First-principles data

| Compound | Symmetry | System | Method | Remark | Result | observed |
|---|---|---|---|---|---|---|
| BaW₄O₁₂ | Im3̄m, #229 | neutral O vacancy (V_{O}), supercell size: 34 atoms | hybrid DFT (HSE06) | - | average DOS within approximately ±0.4 eV of the Fermi level 0.210 states/eV per atom | - |
| AgIrF₇ | Pnma, #62 | - | r²SCAN0 | - | magnetic moment 0.00 μB/atom | - |
| LiCuVO4 | Imma | - | RPBE | it relaxed far from the starting structure | length of lattice vector a 5.549 Å; b 5.594 Å; unit-cell parameter c 11.982 Å | a = 5.652, b = 5.81, c = 8.75 Å (diffraction, on the paper's own axes) |
| PbSnSeTe | C2/m | - | DFT (LDA) | doubtful: it includes the strain energy of another functional's geometry | enthalpy of formation -0.36 eV/atom | - |
| Al2TiV3O8 | R-3m | - | DFT (r2SCAN) | the magnetic order is undecided | magnetic moment 0.11 μB/atom | - |
| Ba₄Be₃SiO₆N₂ | C2/m, #12 | - | r²SCAN+rVV10 | - | magnetic moment 0.00 μB/atom | - |
| C₆H₁₂Cl₂MnN₄O₂ | P2₁/c, #14 | - | r²SCAN+rVV10 | - | B/G ratio 3.07; longitudinal elastic wave velocity (vl) 3.72 km/s; shear sound velocity 1.77 km/s; Debye velocity 2.00 km/s; Debye temperature 271 K; minimum phonon thermal conductivity 0.84 W/(m·K) | - |
| Ba₂SrTeO₆ | R3̄, #148 | O self-interstitial (Oᵢ), optimal growth conditions for forming the defect | r²SCAN with HSE06 band edges | - | E_form at the VBM (q = 0) 2.42 eV; E_form at the VBM (q = -1) 5.87 eV; E_form at the VBM (q = -2) 9.02 eV | - |
| PdTeO₃ | P2₁/m, #11 | - | HSE12 | - | calculated Eg^dir 2.972 eV; median of the optical transition energies 7.756 eV | - |
| TaPt₉Zn₂ | P4/mmm, #123 | - | DFT (r2SCAN) | - | ρλ product along the least favorable axis 17.9 ×10⁻¹⁶ Ω m² | - |
| K₂BaNpSe₄ | P2/m, #10 | - | r²SCAN+rVV10 | - | shortest Np–Se bond length 2.80 Å; shortest Ba–Se bond length 3.19 Å; shortest K–Se bond length 3.23 Å | - |
| TiNi₂Al | P4/mmm, #123 | - | DFT (LDA) | doubtful: it includes the strain energy of another functional's geometry | enthalpy of formation -0.53 eV/atom | - |
| MnRh₅Pd₂ | I4/mmm, #139 | - | DFT (r2SCAN) | - | 3d-projected electron count per Mn site in the occupied bands 5.5; band center ε_3d − EF of occupied Mn states -2.94 eV; 4d-projected electron count per Rh site in the occupied bands 8.2; band center ε_4d − EF of occupied Rh states -2.76 eV; 4d-projected electron count per Pd site in the occupied bands 9.2; band center ε_4d − EF of occupied Pd states -3.08 eV | - |
| Cu₄Au₄Ga | I4/mmm, #139 | - | DFT (r2SCAN) | - | mean interband ε″ (800–2500 nm) 32 | - |
| Cu₆NbO₈ | F222, #22 | - | r²SCAN+U | - | 3d-projected electron count per Cu site in the occupied bands 9.3; band center ε_3d − EF of occupied Cu states -4.61 eV; 4d-projected electron count per Nb site in the occupied bands 2.4; band center ε_4d − EF of occupied Nb states -6.15 eV; 2p-projected electron count per O site in the occupied bands 5.1; band center ε_2p − EF of occupied O states -5.17 eV | - |
| cinnabar (HgS) | P3121 | - | r²SCAN+rVV10 | - | volumetric mass density 8.11 g/cm3; energy relative to the most stable decomposition products -158 meV atom⁻¹; crystal binding energy relative to isolated atoms 2.15 eV/atom | density 8.2 g/cm³ (cinnabar, calculated from X-ray cell); HgS (phase not stated): cohesive energy 398.3 kJ/mol (enthalpy of atomisation at 298 K) |
| tetragonal TiAl₃(112) on orthorhombic Pd₃B(001) | - | - | r²SCAN+rVV10 | - | work of separation W_sep 3.59 J m-2; minimum interfacial distance 2.16 Å; work function of TiAl₃ minus that of Pd₃B -0.79 eV | - |
| NdFeO3 | Pnma | - | r²SCAN+U | - | root-mean-square displacement of Nd along one axis at 298 K 0.069 Å; root-mean-square displacement of Fe along one axis at 298 K 0.062 Å; root-mean-square displacement of O along one axis at 298 K 0.077 Å | - |
| Y5RuSb2 | Pnma | - | r²SCAN+rVV10 | - | 5p-projected electron count per Sb site in the occupied bands 3.9; band center ε_5p − EF of occupied Sb states -3.12 eV | - |
| TiOs contact on diamond(100) | - | - | r²SCAN with HSE06 band edges | this method failed its lab check | Schottky barrier Φn 4.01 eV; Schottky barrier Φp 1.28 eV | - |
| NaNi₄(CO₃)₃(OH)₃·3H₂O | P6₃, #173 | - | r²SCAN+U+rVV10 shifted to the HSE06 gap | - | real part of the refractive index at 589 nm with the electric field perpendicular to c 1.68; real part of the refractive index for E ∥ c at 589 nm 1.71 | refractive index 1.65 (kambaldaite, at 589 nm, in the basal plane), refractive index 1.69 (kambaldaite, at 589 nm, along c) |
| LaPd₆Sb₃ | P1, #1 | - | DFT (r2SCAN) | - | shortest Pd–Sb bond length 2.60 Å; shortest La–Pd bond length 3.04 Å | - |
| cubic ScPtSb(110) on tetragonal Si₃Ge(112) [diamond structure (110)] | - | - | r²SCAN+rVV10 | - | work of separation W_sep 2.00 J m-2; minimum interfacial distance 2.36 Å; interface dipole -0.76 eV | - |
| ScTiCoRu | P4mm, #99 | - | DFT (r2SCAN) | - | (Vxx − Vyy)/Vzz at the Co site 0.00; Co quadrupolar coupling constant CQ (absolute value) 16.8 MHz; Co NQR frequency ν_NQR (highest line) 3.60 MHz; principal EFG component Vzz at the Ru site 2.67 ×10²¹ V/m²; (Vxx − Vyy)/Vzz at the Ru site 0.00; Ru quadrupolar coupling constant CQ (absolute value) 29.7 MHz | - |
| MnCoAsF | Pm, #6 | - | r²SCAN+rVV10 | - | average volume per atom 12.7 Å³ per atom | - |
| Rb2NaAmBr6 | Fm-3m | - | r²SCAN+rVV10 | - | electron density-of-states effective mass 2.5 m_0; effective density of states in the conduction band at 300 K 1e+20 cm^-3; ΔE to next CB (same spin) 3.40 eV; energy separation to the opposite-spin conduction band minimum 2.65 eV; mh 5.3 m_0; valence-band density-of-states effective mass 7.8 m_0 | - |
| PuH₂Br₆ | C2/c, #15 | - | r²SCAN+rVV10 | - | magnetic moment 0.00 μB/atom | - |
| Ca₂AgCoN₂ | Pmmm, #47 | - | r²SCAN+SOC | - | m_orb(Co) for M ∥ b 0.066 Bohr magnetons; Co orbital moment for magnetization along the c axis 0.058 Bohr magnetons | - |
| EuBi₂O₄Br | P4/mmm, #123 | (114)-oriented surface, BiO₂-terminated, with EuBr beneath | DFT (r2SCAN) | - | surface energy per unit area 0.74 J m-2 | - |
| wurtzite GaAs | P63mc | -1.5% biaxial strain in the (11-20) plane | TASK | - | calculated Eg^dir 1.404 eV | unstrained GaAs (zincblende, F-43m): band gap 1.43 eV |
| Ba2IrTaO6 | Fm-3m | - | r²SCAN shifted to the HSE06 gap | - | direct absorption edge (α = 10 μm⁻¹) 4.67 eV; 589 nm absorption coefficient due to k-conserving transitions 0.00 per μm; photovoltaic efficiency limit of a 0.5 μm film from direct optical transitions 0.6 % | - |
| In2Ga3P4As | Cm | +2% uniaxial strain along [100], other dimensions held | MACE-MPA-0 (machine-learned potential) | - | strain energy 3.658 meV atom⁻¹; axial stress under uniaxial loading (tensile positive) 2.438 GPa | - |